DFT (r2SCAN) gives C14 TaCo2 in P63/mmc (at 600 K) a frequency below which heat is carried in 100 nm grains (50%) of 134 cm-1 and a frequency below which heat is carried in 100 nm grains (90%) of 228 cm-1.

DFT (r2SCAN) predicts that Zr2C in P-3m1 has a plasma frequency of 2.80 eV, a rms Fermi velocity of 3.31 ×10⁵ m/s, a resistivity times mean free path of 22.7 ×10⁻¹⁶ Ω m², a lowest plasma frequency of 1.96 eV, a highest plasma frequency of 3.14 eV and a resistivity times mean free path along best axis of 19.8 ×10⁻¹⁶ Ω m².

the Bethe-Salpeter equation (on r²SCAN's bands) predicts that GeNb₂O₆ in C2/c, No. 15 has a binding energy of the lowest singlet exciton by the Bethe-Salpeter equation of 0.303 eV, a height of the lowest singlet exciton above the lowest triplet of 67.2 meV, a best-polarised oscillator strength of the first bright exciton of 4.1 per nm³, a total oscillator strength of the first bright exciton of 1.36 per nm³, a separation of the lowest singlet from the first that isn't dark of 0.000 meV and a height of the first bright exciton above the lowest singlet of 0.000 meV.

DFT (r2SCAN) predicts that CaNiGeH in P4/nmm, No. 129 has an electrons per atom (filled shells, Ni 3d) of 8.9, a band centre from the Fermi level (filled shells, Ni 3d) of -2.23 eV, an electrons per atom (filled shells, Ge 4s) of 1.6, a band centre from the Fermi level (filled shells, Ge 4s) of -8.80 eV, an electrons per atom (filled shells, Ge 4p) of 3.3 and a band centre from the Fermi level (filled shells, Ge 4p) of -2.98 eV.

r²SCAN+U+rVV10 shifted to the HSE06 gap predicts that TiBr₃ in P1̄, No. 2 has a computed onset above band gap of 0.05 eV, an onset of direct absorption at 10 per μm of 3.64 eV, a direct absorption at 589 nm of 0.00 per μm and an efficiency of an ideal solar cell 0.5 μm thick by direct absorption of 12.2 %.

r²SCAN+DMFT at 600 K with a fixed double counting, paramagnetic gives NiRh in P4/mmm, No. 123 (double counting: fixed, kelvin: 600) a paramagnet's gap by DMFT of 0.0 eV and a mass enhancement by DMFT of 1.40.

DFT (r2SCAN) gives ScHf₂NbCo₈ in R3m, No. 160 a mean Bader charge (Sc) of 1.49 e, a mean Bader charge (Hf) of 1.44 e, a mean Bader charge (Nb) of 0.89 e and a mean Bader charge (Co) of -0.66 e.

revPBE predicts that 7M-Ca₂Ta₂O₇ has a formation energy of -2.88 eV/atom.

r²SCAN+U gives Ba3ScU2O9 in Cm a nearest neighbours (Sc–O) of 2.05 Å, a nearest neighbours (U–O) of 2.14 Å and a nearest neighbours (Ba–O) of 2.84 Å.

r²SCAN+U predicts that CaYPuO₆ in P3̄1c, No. 163 has a sizes of spin moments (with spin-orbit coupling, Pu) of 1.12 μB and a net spin moment (with spin-orbit coupling) of 0.96 μB per formula unit.

DFT (r2SCAN) predicts that ThV₂O₇·2H₂O in P1̄, No. 2 has a bulk modulus of 56 GPa.

DFT (r2SCAN) predicts that AgFeS₂ in I4̄, No. 82 has a lowest optical phonon at the zone centre (negative if imaginary) of 40.42 cm⁻¹.

DFT-PBEsol gives geikielite (MgTiO3) in R-3 a lowest optical phonon at the zone centre (negative if imaginary) of 222.0 cm⁻¹, a mean lattice thermal conductivity at 300 K of 10.86 W/(m K), a lattice thermal conductivity across the c axis at 300 K of 11.28 W/(m K), a lattice thermal conductivity along the c axis at 300 K of 10.02 W/(m K) and a mean lattice thermal conductivity at 300 K with a single isotope of each element of 10.97 W/(m K). Experimentally, it has a thermal conductivity of 6.7 W/(m K) (ceramic, 298 K, 1.7% porosity).

hybrid DFT (HSE06) predicts that α-Co₂P₂O₇ has a computed least direct gap of 4.66 eV.

rev-vdW-DF2 gives cubic CdF₂ a volume of 13.4 Å³/atom. Measurements on it find a volume of 13.03 Å³/atom (diffraction).

r²SCAN+U gives Ba₃Fe₂O₇ in I4/mmm, No. 139 a resistivity times mean free path along worst axis of 208 ×10⁻¹⁶ Ω m² and a spin polarisation of current of 100 %.

DFT (r2SCAN) predicts that the (001) CaMg₃SiN₄ surface in I4₁/a, No. 88 (terminated by Ca over N) has an empty surface states below conduction bottom of 1.07 eV and a tensile surface stress averaged over directions of 1.1 N/m.

r²SCAN with HSE06 band edges gives Li on the Zn site in monoclinic ZnWO₄ an emission width at 300 K (electron capture at charge 0) of 0.69 eV.

DFT (LDA) gives Ti₂Ni in I4/mmm, No. 139 (+2.4% biaxial strain in the (001) plane, other dimensions held) a computed band gap of 0.00 eV.

DFT-PBEsol predicts that UGa₂ in P6/mmm, No. 191 (remark: doubtful: the cell's symmetry or starting geometry may have kept it from a lower structure) has a density of 11.61 g/cm³, a mean distance to the nearest neighbour of 2.750 Å, a lattice constant a of 4.695 Å, a lattice constant c of 2.827 Å and a mean distance from the Ga site to its 11 nearest neighbours of 2.921 Å. In experiments on it, the density is 10.3 g/cm³ (AlB2 type, 298 K, X-ray density, X-ray diffraction) and a = 4.213, c = 4.017 Å (AlB2 type, 298 K, powder prepared from an ingot, X-ray diffraction).

hybrid DFT (HSE06) gives Er₂BiSe in R3̄m, No. 166 a net magnetic moment of 1.52 μB/atom.

DFT (r2SCAN) predicts that Ca₂La₂Co in P4/mmm, No. 123 (remark: metallic, and in good metals electrons carry most of the heat) has a bulk over shear modulus of 1.76, a longitudinal sound speed of 3.60 km/s, a transverse sound speed of 2.05 km/s, a mean sound speed of 2.28 km/s, a Debye temperature of 209 K and a minimum lattice thermal conductivity of 0.41 W/(m K).

DFT (r2SCAN) predicts that the Mössbauer signal from 121Sb nuclei in La₃Mg₂Sb₃O₁₄ in R3̄m, No. 166 has an isomer shift against InSb (Sb) of 8.04 mm/s, a quadrupole coupling (Sb) of 6.97 mm/s, a field gradient Vzz (Sb) of -15.9 ×10²¹ V/m² and a field gradient's asymmetry (Sb) of 0.07.

DFT (r2SCAN) predicts that HfZr₆In₅ in P2/m, No. 10 has an elastic constant (C11) of 178 GPa, an elastic constant (C12) of 82.4 GPa, an elastic constant (C13) of 35.4 GPa, an elastic constant (C22) of 157 GPa, an elastic constant (C23) of 69.1 GPa and an elastic constant (C33) of 195 GPa.